Simulation summary

r²SCAN predicts that PbCd3S4 in Pm has an energy of formation of -0.68 eV per atom.
r2SCAN+rVV10 predicts that orthorhombic BeCdS2 in No. 33 has an energy of formation of -0.99 eV per atom.
rev-vdW-DF2 gives hexagonal SnSTe in No. 187 an energy of formation of -0.09 eV per atom.
r2SCAN+U gives LiCuMg3Ni3O8 in C2/m an energy of formation of -1.90 eV per atom.
HSE06 predicts that tetragonal ordered Ba0.5Sr0.5O2 in No. 123 has an energy of formation of -1.88 eV per atom.
r²SCAN gives cubic ZnSr2SeO6 in No. 225 an energy of formation of -2.04 eV per atom.
r²SCAN gives orthorhombic ZnK2GeO4 in No. 29 an energy of formation of -1.88 eV per atom.
HSE06 predicts that trigonal ZnHg2S3 in No. 164 (remark: doubtful: it includes the strain energy of another functional's geometry) has an energy of formation of -0.20 eV per atom.
r²SCAN gives orthorhombic ordered GaSb0.5As0.5 in No. 44 (remark: doubtful: a label or description may not fit the structure that was computed) an energy of formation of -0.22 eV per atom.
When CuInS2 (I-42d) is measured, the formation enthalpy is -221.7 kJ/mol. r²SCAN predicts that chalcopyrite CuInS2 in I-42d has an energy of formation of -0.66 eV per atom.
r²SCAN gives tetragonal Pt2CrV in No. 123 an energy of formation of -0.54 eV per atom.
r2SCAN+rVV10 gives triclinic C11H8BrNO3 in No. 2 an energy of formation of -0.15 eV per atom.
r²SCAN predicts that cubic FeMnZrHf in No. 216 has an energy of formation of -0.03 eV per atom.
r²SCAN gives Ni2TaSi in P63/mmc an energy of formation of -0.53 eV per atom.
r2SCAN+rVV10 predicts that CsCuAs in C2/m has an energy of formation of -0.38 eV per atom.
In experiments on LiF (Fm-3m), the formation enthalpy is -616.9 kJ/mol (298 K, NIST-JANAF thermochemical tables). r²SCAN predicts that cubic LiF in No. 225 has an energy of formation of -3.17 eV per atom.
r²SCAN gives NaEu3Ti4O12 in Pm an energy of formation of -3.35 eV per atom.
r²SCAN gives hexagonal AlCuPtMg3Y3 in No. 174 an energy of formation of -0.53 eV per atom.
PBEsol gives Hf4GaSn in Pbcm (2 + 2 superlattice) an energy of formation of -0.38 eV per atom.
PBEsol predicts that orthorhombic HfSr2S4 in No. 55 has an energy of formation of -1.94 eV per atom.
r²SCAN gives orthorhombic IrRu5Ti6 in No. 71 an energy of formation of -0.86 eV per atom.
Measurements on Fe2O3(H2O) (phase not stated) find a formation enthalpy of -267.2 kcal/mol (298 K). r2SCAN+U gives rhombohedral FeO2H in No. 160 an energy of formation of -1.44 eV per atom.
r²SCAN gives trigonal WGaBiO6 in No. 163 an energy of formation of -1.96 eV per atom.
PBEsol predicts that orthorhombic ordered Ta0.5Nb0.5Al3 in No. 38 has an energy of formation of -0.38 eV per atom.